Computed values

Formula, Symmetry, Case, Method, Remark, Result, expt.
rocksalt sodium bromide, "Fm-3m, cubic", 4 GPa, PBEsol, -, hole conductivity effective mass (directional harmonic mean) 0.827 m_0; polycrystalline shear modulus in the Voigt-Reuss-Hill approximation 17.26 GPa; aggregate Young's modulus Y (VRH) 45.25 GPa; elastic stiffness c11 88.32 GPa; elastic stiffness c12 15.63 GPa, "NaBr (Fm-3m) at ambient pressure: shear modulus = 11.6 GPa, Young's modulus = 29 GPa; NaBr (cubic, Fm-3m) at ambient pressure: C11 = 40 GPa (single crystal, 298 K); NaBr (rock-salt, Fm-3m) at ambient pressure: C12 = 9.7 GPa (single crystal, 293 K)"
ordered Ba0.5Sr0.5O, "R-3m, rhombohedral", "(0001) plane strained biaxially by -4.5%, remaining dimensions unchanged", PBE, doubtful, static k value 24.1, -
ErSc3O6, Ibca, -, an optimally tuned hybrid (PBE-based), 4f levels left out, calculated smallest vertical gap minus fundamental gap at the optimally tuned hybrid level 0.01 eV; tuned SR EXX fraction 26.3 %; spread of the WF selected for tuning 1.20 Å², -
Ta2Ir7B, C2/m, -, PBE, -, crystallographic density Dx 20.00 g/cc; ΔE vs. competing phases 43 meV/atom; crystal binding energy relative to isolated atoms 7.94 eV/atom; density of states at the Fermi level 0.35 per eV per atom, -
Nb4TaSi2B, "Fmmm, orthorhombic", -, PBE, -, formation energy -0.65 eV/atom, -
Ru3Pr3I, "P-62m, hexagonal", -, r²SCAN, -, crystallographic density Dx 6.74 g/cc; ΔE vs. competing phases 64 meV/atom; density of states at the Fermi level 0.79 per eV per atom, -
lead metatantalate, "P-31m, trigonal", -, PET-OMAD-S (machine-learned potential), without LO-TO splitting, maximum zone-center phonon frequency (no LO-TO splitting) 730 cm^-1, -
Cu5Ti, "F-43m, cubic", -, r²SCAN, -, formation energy -0.01 eV/atom, -
Cu3Ni, "Pm-3m, cubic", -, r²SCAN, -, density of states within about 0.2 eV of the Fermi energy 0.510 states/eV per atom, -
AlW2Ti, "P4/mmm, tetragonal", -, r²SCAN, -, lowest Γ-point phonon frequency excluding acoustic modes (imaginary reported as negative) 131.5 cm^-1; phonon-limited basal-plane resistivity at 300 K 33.33 uOhm cm; c-axis electron-phonon resistivity at 300 K 8.935 uOhm cm; total EPC strength λ 0.390; electron mean free path (EMFP) at 300 K 5.981 nm, -
ScRbS2, "R-3m, rhombohedral", -, "r2SCAN with independent particles and HSE06's gap, at long wavelengths", -, independent-particle birefringence Δn in the long-wavelength limit 0.120; independent-particle refractive index in the long-wavelength limit 2.24, -
TlAlO2, R32, -, r²SCAN, -, Fröhlich coupling constant for electrons 2.98; large-polaron binding energy Ep (electrons) 110.2 meV; hole Fröhlich coupling constant α 4.26; Fröhlich polaron binding energy for holes 159.7 meV; optical dielectric constant entering the Fröhlich polaron model 4.91; static dielectric constant used in the polaron calculation 27.5, -
BiNaO2, "C2/c, monoclinic", -, "PBE, averaged at 300 K", -, average hole effective mass 0.773 m_0, -
RhFeCa3O6, "R-3c, rhombohedral", -, r2SCAN+U, -, crystallographic density Dx 4.79 g/cc; ΔE vs. competing phases 10 meV/atom, -
fcc silver, -, 3 GPa, r²SCAN, -, cell volume per atom 16.8 A^3/atom, Ag (Fm-3m) at ambient pressure: volume = 17.06 Å³/atom (diffraction)
Ti3Sb, Pm-3n, -, isotropic Eliashberg theory in PBEsol, -, superconducting transition temperature from isotropic Eliashberg theory 19.9 K, superconducting temperature = 5.8 K